First-principles data

[HSE06 with spin–orbit coupling] interface of InGaAs (In content 37.5%) with InAsP (P content 93.75%), strained to In0.375Ga0.625As (110): conduction band offset Ec(InAs0.0625P0.9375) − Ec(In0.375Ga0.625As) = 0.255 eV, valence band offset Ev(In0.375Ga0.625As) − Ev(InAs0.0625P0.9375) = 0.338 eV, calculated band gap of In0.375Ga0.625As = 0.751 eV, calculated band gap of InAs0.0625P0.9375 = 1.344 eV
[rVV10] Cr3CoTe8 (C2/m), sheet, 1 layer: calculated bandgap = 0.00 eV
[r2SCAN+rVV10] cubic TiPdNiSn intermetallic (F-43m, No. 216): formation enthalpy = -0.51 eV/atom
[r2SCAN+rVV10] R-3m RbLaSe2(10-14) on P4mm BaTiO3(100): interface separation energy = 0.787 J/m2, shortest interfacial contact distance = 2.42 Å, interface dipole potential = -0.260 eV
[DFT (r2SCAN)] monoclinic Ba3CuPtO6 (barium copper platinum oxide) (C2/c, No. 15): Ba a-axis RMS displacement at 298 K = 0.082 Å, rms displacement of Ba along the b axis at 298 K = 0.084 Å, rms thermal displacement of Ba atoms parallel to c at 298 K = 0.079 Å, Cu a-axis RMS displacement at 298 K = 0.073 Å, rms displacement of Cu along the b axis at 298 K = 0.090 Å, rms thermal displacement of Cu atoms parallel to c at 298 K = 0.072 Å
[r2SCAN+rVV10] YIn2Te4 (R-3m): sliding energy barrier = 2.92 meV Å⁻², sliding barrier ΔE_slide (larger value if there are two inequivalent gaps) = 2.92 meV Å⁻²
[DFT (r2SCAN)] triclinic RuBaO4F (010) (P-1, No. 2), O termination above O: local moment on the ruthenium atoms nearest the surface = 0.31 μ_B
[DFT (r2SCAN)] hexagonal Y2Ni3Si (yttrium nickel silicide) (P6_3/mmc, No. 194): free-carrier plasma frequency = 3.04 eV, rms electron group velocity at EF = 3.26 ×10⁵ m/s, ρλ = 19.2 ×10⁻¹⁶ Ω m², ωp,min = 2.46 eV, maximum plasma frequency = 3.95 eV, ρλ product along the best axis = 13.4 ×10⁻¹⁶ Ω m²
[r2SCAN with HSE06 band edges] tetragonal SrCu2O2 (strontium copper oxide) (I4_1/amd, No. 141), strontium on the copper site (SrCu), Δμ at the growth limit of lowest defect ΔHf (remark: further charges may be stable): formation energy with the Fermi level at midgap = 2.04 eV
[DFT (r2SCAN)] trigonal LaMgRh2Si2 (lanthanum magnesium rhodium silicide) (P-3m1, No. 164): La 5d projected DOS at the Fermi level (states/eV per La atom) = 0.55, La 4f projected DOS at the Fermi level (states/eV per La atom) = 0.11, Rh 4d projected DOS at the Fermi level (states/eV per Rh atom) = 0.46, Si 3p projected DOS at the Fermi level (states/eV per Si atom) = 0.39
[rVV10] pyrochlore yttrium dititanate: single-crystal elastic constant C33 = 332 GPa, single-crystal elastic constant C44 = 95.2 GPa, single-crystal elastic constant C66 = 95.2 GPa; vs observed: C44 = 97.2 GPa (at room temperature, by resonant ultrasound spectroscopy, on a single crystal)
[PBEsol+DMFT] Heusler GaCo2Fe, (001) in-plane biaxial strain of -1.6%: calculated bandgap = 0.00 eV; vs observed: unstrained GaCo2Fe (Fm-3m): band gap = 0 eV (metallic, no gap)
[DFT (r2SCAN)] CsKC2 (Pnma): bulk-to-shear modulus ratio = 2.70, longitudinal wave speed cL = 3.14 km s⁻¹, transverse elastic wave velocity vt = 1.56 km s⁻¹, average sound velocity = 1.75 km s⁻¹, Debye characteristic temperature = 174 K, minimum lattice contribution to the thermal conductivity = 0.38 W/m·K
[DFT (r2SCAN)] orthorhombic NaBaAlF6 (sodium barium aluminum fluoride) (Pna2_1, No. 33): formation enthalpy = -3.84 eV/atom
[hybrid DFT (HSE06)] cubic potassium hydride (Fm-3m, No. 225): formation enthalpy = -0.23 eV/atom; vs observed: formation enthalpy = -57.8 kJ/mol (298 K, standard heat of formation)
[DFT (r2SCAN)] tetragonal La2Pd3AlSi4 (lanthanum palladium aluminum silicide) (P-4m2, No. 115), (100) facet, LaPd2Si2 termination above LaPdAlSi2: workfunction = 3.92 eV